formula; space group; system; functional; remark; computed smallest direct gap [eV]; expt.
Sb2Se2Te; No. 166; -; HSE06; -; 0.401; -
ZrO2; Pnma; -; PBE0@PBE; -; 7.007; ZrO2 (monoclinic, P21/c): smallest direct gap = 5.3 eV (electron energy loss spectroscopy)
YGaN2; No. 115; -3% (001) biaxial strain; GGA-PBEsol; -; 1.603; -
β-InSe; -; -; LDA; -; 0.148; band gap = 1.34 eV (as the energy of the lowest free exciton, at 17 K, by optical absorption, on a single crystal)
wurtzite BN; -; -; GW (G0W0 from PBE); -; 10.26; BN (hexagonal (h-BN), P63/mmc): smallest direct gap = 6.4 eV (film, 300 K, photocurrent spectroscopy)
t-HfO2; -; (100) face, t_film = 7.0 Å; MS2; -; 4.035; bulk HfO2 (phase not stated): smallest direct gap = 5.9 eV
MgSiP2; No. 122; constrained to the MgSiAs2 lattice; PBE0@PBE; -; 2.853; unstrained MgSiP2 (chalcopyrite, I-42d): band gap = 2.03 eV
zinc-blende ZnS; F-43m; -3% biaxial strain in the (001) plane; GW (G0W0 from PBE); -; 3.397; unstrained ZnS (zincblende, F-43m): band gap = 3.66 eV (300 K, direct)
rock-salt SrSe; No. 225; +6.75% [001]/[110] shear strain; HSE06@PBE; -; 3.551; unstrained SrSe (NaCl structure, Fm-3m): smallest direct gap = 4.47 eV (2 K, at X)
GaAl2N3; No. 71; +2% (001) biaxial strain; HSE06@PBE; -; 3.817; GaAl2N3 (alloy, P63mc): band gap = 4.87 eV (film, optical transmittance and reflectance)
pyrite-type MgTe2; -; -; HSE06@PBE; -; 1.710; -
rutile SnO2; No. 136; -1.5% (001) biaxial strain; HSE06@PBE; -; 2.885; unstrained SnO2 (P42/mnm): band gap = 3.54 eV
TiSiC2; No. 160; -0.75% (0001) biaxial strain; GGA-PBE; -; 1.350; -
AuInO3; C2/c; -2% biaxial strain in the (010) plane; GGA-PBE; doubtful; 1.414; -
HfZrO4; No. 14; -; HSE06@PBE; -; 5.755; -
B4 ZnO; -; -2.25% (0001) biaxial strain; HSE06@PBE; -; 2.559; unstrained ZnO (wurtzite, P63mc): band gap = 3.35 eV (300 K, direct)
CaAl2Si2-type BaCd2As2; P-3m1; -; HSE06@PBE; -; 0.893; band gap = 0.73 eV (powder, photoluminescence)
Ag2PdP2O7; No. 15; -; HSE06@PBE; -; 3.172; -
Zr2As2S; No. 164; -; HSE03; -; 1.289; -
w-AlN; -; +2% (0001) biaxial strain; HSE06; -; 5.057; unstrained AlN (2H, P63mc): band gap = 6.2 eV (direct)
orthorhombic KCNS; -; (010) face, t_film = 6.6 Å; r²SCAN; -; 4.874; -
SnSiO4; No. 65; -; r²SCAN; -; 2.987; -
HfSSe; -; sheet; PBE0@PBE; -; 3.276; -
antifluorite Rb2S; No. 225; -; HSE06; -; 3.429; -